Simulation summary

Compound & Symmetry & System & Theory & Remark & Result & measured \\
\hline
zinc-blende AlP & F-43m & - & r²SCAN-L & - & formation energy -0.74 eV/atom & formation enthalpy -166.5 kJ/mol (single crystal, 298 K) \\
Ca1 Fe1 O6 Sn1 Sr1 & F$\bar{4}$3m & - & r²SCAN+U & - & magnitude of the O quadrupole coupling constant 6.68 MHz; max. NQR freq. (O) 2.00 MHz & - \\
ZnSc$_{2}$Se$_{4}$ spinel & - & carriers: electrons, level: amset, length: 16, thickness: 5, oxide: 1, gates: 2, supply: 0.7, off: -8 & DFT (r2SCAN) & - & μ$_{n}$ along the channel 153 cm²/Vs; POP scattering rate for electrons in the channel 44.5 per ps & - \\
Ag1 O5 P1 Sn1 & C2/c & N replacing O ($\mathrm{N_{O}}$), 8f site, fractional coordinates 0.09, 0.22, 0.63 & r²SCAN with HSE06 band edges & - & unpaired-electron count n$_{unp}$ at a net charge of 0 1; unpaired-electron count n$_{unp}$ at a net charge of -1 0.00 & - \\
Al1 Fe1 Ga4 & I4/mcm & In replacing Al ($\mathrm{In_{Al}}$), 1 of 4 replaced & DFT (PBEsol) & - & density of states N(E) averaged over approximately E$_{F}$ ± 0.4 eV 0.627 states/eV per atom & - \\
Al3 F12 Na1 Tl2 & R$\bar{3}$m & - & DFT (r2SCAN) & - & shortest Al–F bond length 1.77 Å; shortest Na–F bond length 2.32 Å; shortest Tl–F bond length 2.68 Å & - \\
Be1 Br2 I4 K2 Sr1 & Cmc2$_{1}$ & - & DFT (r2SCAN) & - & net magnetic moment μ 0.00 μB per atom & - \\
O4 Pb1 Se1 & C2/c & - & G0W0 with the Bethe-Salpeter equation (from r²SCAN) & - & energy of the lowest-lying direct excitonic state at the G₀W₀+BSE level 5.01 eV; calculated exciton binding energy E$_{b}$ accounted for in the optical band gap 0.41 eV & - \\
In6AlP7 & R3m & - & DFT (PBEsol) & - & arithmetic mean of the Voigt and Reuss shear moduli 33.66 GPa; Hill Young's modulus E$_{H}$ 86.89 GPa; second-order elastic constant C$_{11}$ 120.9 GPa; second-order elastic constant C$_{12}$ 46.78 GPa & - \\
CuHg2GaSe3S & Cm & - & DFT-LDA & doubtful: it includes the strain energy of another functional's geometry & formation energy -0.33 eV/atom & - \\
Mg1 Na2 Se4 Si1 & I$\bar{4}$2m & - & DFT (r2SCAN) & - & harmonic mean of the directional hole effective masses 1.128 m0 & - \\
Bi2 Ge1 O5 & Cm & - & r²SCAN shifted to the HSE06 gap & - & direct optical absorption onset E$_{onset}$ at 1 μm⁻¹ 3.55 eV; calculated blueshift of the absorption onset from the bandgap 0.49 eV; direct optical absorption onset E$_{onset}$ at 10 μm⁻¹ 4.15 eV; direct contribution to the absorption coefficient at 589 nm 0.00 per μm; theoretical maximum power conversion efficiency of a 0.5 μm thick solar cell from direct absorption 0.9 % & - \\
As1 Ba3 Bi1 & P2$_{1}$/c & - & r²SCAN+rVV10 shifted to the HSE06 gap & - & static refractive index n(0) 3.10; ε$_{inf}$ 9.63; n(589 nm) 3.44; Δn(λ → ∞) 0.182; double refraction for 589 nm light 0.086; direct optical absorption onset E$_{onset}$ at 1 μm⁻¹ 1.28 eV & - \\
C4 Fe1 Tb2 & Ibam & - & DFT (r2SCAN) & - & cell volume per atom 13.0 Å³ per atom & - \\
delafossite CuAlO$_{2}$ & R$\bar{3}$m & - & DFT (r2SCAN) & - & bulk elastic modulus 188 GPa & bulk modulus 200 GPa (high-pressure X-ray diffraction) \\
ordered Sn$_{0.2}$Ge$_{0.8}$ & C2/m & neutral Ge vacancy ($\mathrm{V_{Ge}}$) (site 4 of 4), 30-atom supercell, Sn-rich conditions & mBEEF & doubtful: it includes the strain energy of another functional's geometry & formation energy 2.94 eV & - \\